DFT results

| Crystal | Space group | System | experiment | Theory | Remark | Result |
|---|---|---|---|---|---|---|
| tetragonal ScTaAg | P4/nmm | - | - | r2SCAN | - | distance between nearest tantalum atoms 2.76 Å; Sc–Ag nearest-neighbor distance 2.90 Å |
| TiN(001) on CaZrO3(001) | - | - | - | r2SCAN+rVV10 | this method failed a lab check: a work of adhesion's change between two substrates | W_sep 1.15 J m-2; metal–substrate work of adhesion Wa (not exceeding 2σ_metal) 1.15 J m-2; Young contact angle θY 111 deg |
| tetragonal MgAc2O4 | I4/mmm | - | - | PBEsol | - | hole conductivity effective mass (directional harmonic mean) 1.430 m_e; polycrystalline shear modulus in the Voigt-Reuss-Hill approximation 79.38 GPa; modulus of elasticity (Hill average) 200.6 GPa; C11 256.3 GPa; C12 62.97 GPa |
| trigonal NaInPaBr6 | P-31c | - | - | r2SCAN+rVV10 | - | Pa–Br nearest-neighbor distance 2.81 Å; Na–Br nearest-neighbor distance 2.93 Å; In–Br nearest-neighbor distance 3.22 Å |
| rhombohedral LaScO3 | R-3c | - | - | r2SCAN | - | absolute value of the nuclear quadrupole coupling constant of scandium 7.96 MHz; highest Sc NQR frequency 1.71 MHz; O-site Vzz 2.34 ×10²¹ V/m²; asymmetry parameter of the electric field gradient at O 0.45; absolute value of the nuclear quadrupole coupling constant of oxygen 1.45 MHz; highest O NQR frequency 0.419 MHz |
| CIPS (CuInP2S6) | Cc | (113) surface | - | r2SCAN | perhaps lowered by a distortion | E_surf 0.29 J m-2 |
| monoclinic La8Au2Zn | C2/m | - | - | r2SCAN | - | Re εr at 633 nm wavelength -12; ε2 at 633 nm 23 |
| triclinic C18H14ClP | P-1 | - | - | r2SCAN+rVV10 | - | energy separation between the two highest valence bands 0.01 eV |
| orthorhombic Mg3In2Ga | Cmmm | (010) surface plane, 13.6 Å thick layer | - | HSE06 | doubtful | density of states within about 0.2 eV of the Fermi energy 0.325 states/eV per atom |
| BaAg2GeTe4 | I222 | - | - | r2SCAN+rVV10 | - | reflection dip wavelength λ_dip 430 nm; R at the reflectance dip 31 % |
| trigonal BaInGaF6 | P3m1 | point defect Sn_{In}, defect formation energy minimized over growth conditions | - | r2SCAN with HSE06 band edges | further charges may be stable | formation energy at the VBM for charge state +1 -1.29 eV; formation energy at the VBM for charge state 0 2.18 eV; formation energy at the VBM for charge state -1 4.70 eV |
| orthorhombic Cs2CdP2O7 | Pnma | - | - | r2SCAN | - | ΔEf -2.33 eV/atom |
| Rb3NaNp2Te6 | C2/m | - | - | r2SCAN+rVV10 | - | Na-site Vzz 0.179 ×10²¹ V/m²; asymmetry parameter of the electric field gradient at Na 0.47; absolute value of the nuclear quadrupole coupling constant of sodium 0.451 MHz; highest Na NQR frequency 0.234 MHz |
| orthorhombic Bi2OS2 | Ibam | shear strain of +1.5% between the [100] and [001] directions | Bi2OS2 (P4/nmm): optical gap = 0.99 eV (from a Tauc plot that assumes a direct transition, at an unstated temperature, by diffuse reflectance, on a powder) | PBEsol | - | computed minimum direct band gap 1.503 eV |
| monoclinic Y5GeSe5 | C2/m | - | - | r2SCAN+rVV10 | - | yttrium 4d occupation number per atom 1.9; germanium 4s occupation number per atom 1.3; Ge 4s-band center vs. EF (occupied states) -8.58 eV; germanium 4p occupation number per atom 3.3; Ge 4p-band center vs. EF (occupied states) -2.01 eV; selenium 4p occupation number per atom 4.7 |
| YAgOTe | P4/nmm | - | - | r2SCAN | - | elastic constant C11 150 GPa; elastic constant C12 53.3 GPa; elastic constant C13 46.8 GPa; elastic constant C33 109 GPa; elastic constant C44 28.1 GPa; elastic constant C66 50.2 GPa |
| monoclinic MgIn2Te2Se2 | C2 | - | - | HSE06+D3 | - | magnetic moment per atom 0.00 μ_B/atom |
| MgTe | Pmmn | at 300 K | - | r2SCAN+rVV10 | - | 100 × F_cubic/F_harmonic at classical thermal displacements 23; four-phonon scattering as a percentage of all scattering of heat-carrying phonons 24; percent of lattice heat conduction due to interband phonon tunneling 4 |
| monolayer α-In2Se3 (octahedral In down)/TiN(110) | - | - | - | r2SCAN+rVV10 | the sheet didn't stay whole | unrelaxed interfacial cleavage energy 3.01 J m-2; height of the monolayer above the substrate surface 2.39 Å; work function Φ of the contact 3.06 eV; change in vacuum level upon adsorption of the 2D material 1.50 eV |
| orthorhombic Cs2LiHSe | Amm2 | - | - | HSE06 | - | computed energy gap 3.19 eV |
| tetragonal Ca2MgAu3Zn4 | P-4m2 | - | - | r2SCAN | - | D(EF) 0.42 per eV per atom |
| orthorhombic Cs2BiSb2 | Fmmm | - | - | r2SCAN+rVV10 shifted to the HSE06 gap | - | computed E_onset − Eg 0.04 eV; optical absorption edge at 10 μm⁻¹ (direct transitions only) 1.05 eV; α_dir(589 nm) 8.4 per μm; maximum theoretical PV efficiency for a 0.5-micrometer-thick absorber (direct absorption only) 10.4 % |
| rhombohedral CaSnO3 | R-3 | - | band gap = 4.4 eV (powder, optical absorption) | DD-RSH-CAM | - | computed energy gap 6.41 eV |
| triclinic C8H18Cu3N12O6S2 | P-1 | - | - | r2SCAN+rVV10 | - | computed energy gap 1.09 eV |